Compound, Space group, Case, Theory, Remark, Result, measured
non-crystalline Al0.51La0.33Ta0.16Ox, -, -, r2SCAN+rVV10, a learned potential made the glass, gravimetric density 5.361 g/cc; E-modulus 99.347 GPa; mean coordination of the cations 5.535; bond length (mean) 2.139 Å; energy of formation from the elements -3.403 eV atom⁻¹, -
DyI3, "C2/m, No. 12", -, HSE06, 4f levels left out, calculated band gap 3.53 eV, -
ScGeTe4, "Cmc2_1, No. 36", at 6 GPa, r2SCAN+rVV10, -, first-shell Sc bond distance (max.) 3.011 Å; change in cell volume -13.42 %, -
LaInO3, P63/mmc, -, PBEsol, -, lowest zone-centre optic mode frequency (negative when imaginary) 69.62 cm⁻¹, -
TlPO3, P21/c, holes, r2SCAN with spin–orbit coupling, -, Seebeck coefficient α for a doping density of 1e+18/cm³ at 900 K 838 μV K⁻¹; Seebeck coefficient α for a doping density of 1e+19/cm³ at 900 K 639 μV K⁻¹; Seebeck coefficient α for a doping density of 1e+20/cm³ at 900 K 441 μV K⁻¹; Seebeck coefficient α for a doping density of 1e+21/cm³ at 900 K 243 μV K⁻¹, -
"Mg2Si(110)/Rb2PtS2(011) heterointerface, coincidence cell 2", -, -, r2SCAN+rVV10 with HSE06 band edges, -, valence band offset (Mg2Si relative to Rb2PtS2) 1.70 eV; conduction band offset (Mg2Si relative to Rb2PtS2) -0.176 eV, -
Ba6Ag5Ge, "Immm, No. 71", -, r²SCAN, -, incompressibility 26 GPa, -
Pd6B, "C2/c, No. 15", -, r²SCAN, "metallic, and in good metals electrons carry most of the heat", B/G 4.13; longitudinal sound velocity vL 4.57 km/s; transverse sound velocity 1.95 km/s; mean sound velocity vm 2.21 km/s; θ_Debye 273 K; κ_min 0.81 W m⁻¹ K⁻¹, -
Zn2ZrN2, P-3m1, -, HISS, -, V/N 12.6 Å³/atom, -
Na8Mn4O11, "P1, No. 1", -, r2SCAN+U, -, CBM effective mass 8.50 m₀, -
Ca10Sb4O3, "I4/mmm, No. 139", -, r²SCAN, -, free-carrier plasma energy without interband screening 2.14 eV; minimum Drude plasma frequency over polarization directions 0.70 eV; energy of the lowest plasmon mode 8.75 eV; fraction of incident sunlight absorbed by an opaque specimen 71 %; daylight transmittance of a 10 nm film 82 %; width of the energy range where the principal components of Re ε differ in sign 0.04 eV, -
CoTe6O13, "P-1, No. 2", at 300 K, r2SCAN+U, -, cubic-to-harmonic force ratio in percent at classical thermal displacements 15; percentage contribution of four-phonon processes to the scattering of heat-carrying phonons 9; percentage of lattice thermal conductivity from wave-like tunnelling 31, -
Mg8NiAu2, C2/m, -, r²SCAN, -, average QTAIM atomic volume of Mg 7.6 Å^3; average QTAIM atomic volume of Ni 49.9 Å^3; average QTAIM atomic volume of Au 48.5 Å^3, -
α-quartz GeO2, "P3_121, No. 152", -, "MACE-MPA-0 (a learned potential that was trained on PBE), at its own relaxed structure and not DFT's", -, V/N 14.4 Å³/atom, volume = 13.53 Å³/atom (diffraction)
Ba2OTe, P4/nmm, "-3% biaxial strain in the (001) plane, other dimensions held", SCAN0, -, calculated band gap 3.44 eV, "Ba2OTe (P4/nmm): optical gap = 2.93 eV (for light polarised perpendicular to c, at an unstated temperature, by optical absorption, on a thin flake of a single crystal)"
HfMoC2, "R3m, No. 160", -, r²SCAN, "metallic, and in good metals electrons carry most of the heat", B/G 1.47; longitudinal sound velocity vL 7.19 km/s; transverse sound velocity 4.30 km/s; mean sound velocity vm 4.75 km/s; θ_Debye 629 K; κ_min 1.7 W m⁻¹ K⁻¹, -
C13H18ClNO, "P-1, No. 2", -, HSE06, -, calculated lowest direct bandgap 4.69 eV; calculated Eg (with SOC) 4.69 eV, -
PbAs2O6, "P-31m, No. 162", Cl on the O site, r2SCAN with HSE06 band edges, further charges may be stable, (+/-) CTL above the VBM 2.67 eV; (+/-) CTL below the CBM 1.19 eV, -
TaNb2Ge6, "C222, No. 21", -, r²SCAN, -, V/N 16.1 Å³/atom, -
Na2FeOsO6, "C2/m, No. 12", -, HSE06, -, largest unsigned sphere-projected magnetic moment among iron sites 3.98 μB; largest unsigned sphere-projected magnetic moment among osmium sites 0.41 μB, -
CaGaAl, "Pnma, No. 62", -, r²SCAN, -, intraband plasma frequency 2.81 eV; rms electron group velocity at EF 5.30 ×10⁵ m/s; electrical resistivity times electron MFP 35.3 ×10⁻¹⁶ Ω m²; minimum unscreened plasma frequency 2.07 eV; maximum plasma energy ħω_p 3.12 eV; product of bulk resistivity and mean free path (ρ0λ) along the optimal axis 29.7 ×10⁻¹⁶ Ω m², -
NbMo5, P-3m1, -, r²SCAN, -, cell parameter a 4.488 Å; lattice parameter c 5.492 Å; volumetric mass density 9.926 g/cc; mean nearest-neighbour (NN) spacing 2.736 Å, -
TaNb5C4, "C2/m, No. 12", "neutral C vacancy, C-rich", r²SCAN, -, formation enthalpy 1.58 eV, -
PtAu2Cu9, "P-3m1, No. 164", -, r²SCAN, -, density of states N(E) averaged over approximately EF ± 0.4 eV 0.258 states/eV per atom, -
Ag2In2SiSe6, Cc, -, r2SCAN+rVV10 and r2SCAN, -, C44 16.8 GPa; C55 18.1 GPa; C66 17.1 GPa; C15 -1.7 GPa; C25 0.0 GPa; C35 -1.7 GPa, -
BHS, "R3m, No. 160", -, r2SCAN+rVV10, -, magnetic moment 0.00 μ_B/atom, -
MnGa, "I4/mmm, No. 139", -, r²SCAN, -, V/N 15.8 Å³/atom, -
CoPd3Te8, "C2/m, No. 12", -, r2SCAN+rVV10, -, Co 3d partial density of states at the Fermi level per eV per Co atom 0.43; Pd 4d partial density of states at the Fermi level per eV per Pd atom 0.23; Te 5s partial density of states at the Fermi level per eV per Te atom 0.025; Te 5p partial density of states at the Fermi level per eV per Te atom 0.34, -
Ag2AlCl6, "C2/c, No. 15", -, r2SCAN+rVV10, -, silver 4d occupation number per atom 9.7; occupied Ag 4d band center relative to the Fermi level -2.71 eV; aluminum 3p occupation number per atom 1.4; chlorine 3p occupation number per atom 5.5; occupied Cl 3p band center relative to the Fermi level -2.67 eV, -
Rb(O2)3F2, "C2/m, No. 12", -, r2SCAN+rVV10, -, distance between nearest oxygen atoms 1.19 Å; minimum O–F interatomic distance 2.25 Å; minimum Rb–F interatomic distance 2.65 Å, -
HgZn3Se2Te2, "P3m1, No. 156", -, PET-MAD-S 1.6 (machine-learned potential), -, lowest zone-centre optic mode frequency (negative when imaginary) 24.77 cm⁻¹, -
Rb2TaI2Br4, Fmmm, -, r2SCAN+rVV10, -, splitting between the top valence band and the next same-spin band 1.53 eV, -